Simulation summary

GGA-PBEsol run on gamma2′-AuCd finished: volume = 18.2 Å³/atom; vs measured: volume 18.27 Å³/atom (diffraction)